DFT results

Crystal & Symmetry & Theory & Remark & Result & measured \\
\hline
Ti3SiCN3 & P4mm & DFT (PBEsol) & - & lowest q = 0 optical phonon frequency ν$_{opt}$ (minus sign if imaginary) -279.6 cm-1 & - \\
Si: the Si(001) surface with 3 F added, structure b0271a & - & PBEsol & - & energy relative to the starting structure -1.41 eV & - \\
Ti3O3N2F4 & Amm2 & DFT (r2SCAN) & - & formation energy -2.80 eV per atom & - \\
LaNi$_{3}$Ga$_{2}$ & P6/mmm, No. 191 & DFT (r2SCAN) & - & net magnetic moment μ 0.00 μB per atom & - \\
LBO (lithium triborate) & - & r²SCAN+rVV10 & - & net magnetic moment μ 0.00 μB per atom & - \\
Ca$_{2}$Ni$_{2}$CN & P4/mmm, No. 123 & r²SCAN+rVV10 & - & mass density 4.06 g/cc; cohesive energy (E$_{coh}$) 4.84 eV per atom; density of states at the Fermi level 0.39 per eV per atom & - \\
ErNb3C4 & P2/c & r²SCAN with the coupling to phonons & - & electronic specific heat coefficient γ calculated with r2SCAN 11.88 mJ/(mol K²) & - \\
V4SeS3 & Pmm2 & DFT (r2SCAN) & - & largest atomic magnetic moment 2.24 μ_B; μ_0M_s 0.00 T & - \\
Cu$_{4}$NiSi$_{2}$S$_{7}$ & C2, No. 5 & DFT (PBE) & - & volume 17.7 Å³/atom & volume = 17.69 Å³/atom (diffraction) \\
Y$_{2}$TlAg & Fm$\bar{3}$m, No. 225 & PET-OMAD-S (machine-learned potential) & - & polycrystalline shear modulus in the Voigt-Reuss-Hill approximation 26.25 GPa; Young's modulus (Voigt–Reuss–Hill average) 69.30 GPa; highest Gamma-point phonon wavenumber of the calculated cell 144.7 cm-1; energy relative to the composition-weighted average of YTl and YAg in their Pm$\bar{3}$m forms -18.95 meV/atom; Poisson's ratio from the Hill-averaged bulk and shear moduli 0.320; v$_{L}$ (polycrystal) 3.462 km/s & - \\
TiBe$_{2}$B$_{2}$ & P$\bar{3}$m1, No. 164 & DFT (r2SCAN) & - & mass density 3.07 g/cc; energy above the lowest-energy combination of other phases 554 meV/atom; cohesive energy (E$_{coh}$) 5.05 eV per atom; density of states at the Fermi level 0.38 per eV per atom & - \\
KBe2ReN4 & P3 & r²SCAN+rVV10 & - & formation energy -0.62 eV per atom & - \\
CsCl-type PdCa & - & optB86b-vdW & - & elastic stiffness coefficient c$_{44}$ 29.99 GPa; ħω_p (directional average) 4.636 eV; orientation-averaged ρλ product 17.02 10⁻¹⁶ Ω m²; Poisson's ratio from the Hill-averaged bulk and shear moduli 0.339; v$_{L}$ (polycrystal) 4.001 km/s; shear sound speed (polycrystalline) 1.975 km/s & - \\
ZrMoTc$_{2}$ & Fm$\bar{3}$m, No. 225 & DFT (r2SCAN) & - & room-temperature resistivity 13.3 μΩ cm & - \\
BeHgS$_{2}$ & P$\bar{4}$m2, No. 115 & DFT (PBEsol) & doubtful: the cell and its end members may not have kept one structure & energy relative to the composition-weighted average of HgS and BeS in their F$\bar{4}$3m forms 81.63 meV/atom & - \\
selenium dioxide & Cccm, No. 66 & r²SCAN+rVV10 & - & G 8 GPa; Young's modulus E 21 GPa & - \\